MgZn2O3 (P3m1), +2.4% uniaxial strain along [11-20]
functional: GW (G0W0 from r2SCAN)
calculated lowest direct bandgap: 2.987 eV
lab value: MgZn2O3 (alloy, P63mc): band gap = 3.99 eV (film, optical transmission)

GeSSe (P6_3mc)
functional: hybrid DFT (HSE06)
calculated lowest direct bandgap: 1.126 eV
directional harmonic mean hole mass ⟨1/mh*⟩⁻¹: 0.499 mₑ

thallium hexafluoroantimonate (C2/m), +0.5% isotropic strain within the (001) plane
functional: sX-LDA
calculated lowest direct bandgap: 5.023 eV

MgBeC4 (Cmmm)
functional: MN12-L
calculated lowest direct bandgap: 3.152 eV

CaIrO3-type magnesium metagermanate
functional: hybrid DFT (HSE06)
calculated lowest direct bandgap: 4.735 eV
median optical excitation energy: 12.88 eV
lab value: MgGeO3 (Pbca): optical gap = 5.68 eV (polycrystal, 295 K, diffuse reflectance)

chalcopyrite AgInSe2 (I-42d), +2.4% uniaxial strain along [001], other dimensions held
functional: hybrid DFT (HSE06)
calculated lowest direct bandgap: 0.970 eV
median optical excitation energy: 5.343 eV
E_strain: 2.992 meV/atom
axial stress under uniaxial loading (tensile positive): 1.406 GPa
lab value: unstrained AgInSe2 (I-42d): band gap = 1.18 eV

Hf3PtS8 (P-3m1)
functional: SCAN0
calculated lowest direct bandgap: 3.178 eV

Sn6SiO8 (F-43m)
functional: DD-r2SCANH
calculated lowest direct bandgap: 3.079 eV
median optical excitation energy: 6.482 eV

YOI (P4/nmm)
functional: HSE06+D3(BJ)
calculated lowest direct bandgap: 4.659 eV

ScGaO3 (C2/m)
functional: hybrid DFT (HSE06)
calculated lowest direct bandgap: 3.888 eV

lead polonide (F-43m)
functional: PBEsol0
calculated lowest direct bandgap: 1.780 eV

Ba3Zr2O7 (Immm), at the lattice parameters of Ba3Ti2O7
functional: hybrid DFT (HSE06)
calculated lowest direct bandgap: 5.064 eV